Computed values

r2SCAN meta-GGA predicts that YZr2C2 in R3m has a formation energy of -0.69 eV per atom. r2SCAN meta-GGA gives KI3Cl2 in P21/m an electronic permittivity of 4.01. r2SCAN meta-GGA predicts that LuZnAl in P63mc has a bulk modulus of 82 GPa. HSE06 hybrid DFT predicts that BeSiO3 in Pbcm has a volume of 10.6 Å³ per atom. When SnCu (P63/mmc) is measured, a = 4.198, c = 5.096 Å (NiAs type). r2SCAN meta-GGA predicts that NiAs-type SnCu in P63/mmc has a lattice constant a of 4.143 Å, a lattice constant c of 5.004 Å, a density of 8.135 g/cm³ and a mean distance to the nearest neighbour of 2.601 Å. PBE0@PBE predicts that K4BeP2 in R-3m has a theoretical band gap of 2.56 eV. DFT (PBEsol) gives TiCrAlC in P-3m1 a theoretical band gap of 0.00 eV. DFT (PBE) gives SrB2O3F2 in P31m a formation energy of -2.93 eV per atom. In the lab, CdSe (P63mc) shows a volume of 28.05 Å³/atom (diffraction). RPBE predicts that cubic cadmium selenide in F-43m has a volume of 31.1 Å³ per atom. DFT (PBEsol) gives Rb2AgI3 in P-3m1 a static dielectric constant of 9.3. anisotropic Eliashberg theory in PBEsol gives LiCoSi in P4/nmm a superconducting temperature by anisotropic Eliashberg theory of 0.0 K. DFT (PBE) predicts that ErCu2Si2 in I4/mmm has a formation energy of -0.58 eV per atom. DFT (PBEsol) predicts that L12 Ag3Mg in Pm-3m has a bulk modulus of 95 GPa. r2SCAN meta-GGA gives Th2Si(P2O7)3 in P63/m a density of 3.68 g/cm³, an energy above competing phases of 21 meV/atom and a cohesive energy of 6.03 eV/atom. derived from HSE06 and from r2SCAN's bands fitted to HSE06's (with spin-orbit coupling) predicts that Be4WO7 in F-43m has a theoretical band gap with spin-orbit coupling of 4.01 eV. HSE06 hybrid DFT predicts that rubidium orthosilicate (Rb4SiO4) in P42/nmc has a theoretical band gap of 4.73 eV.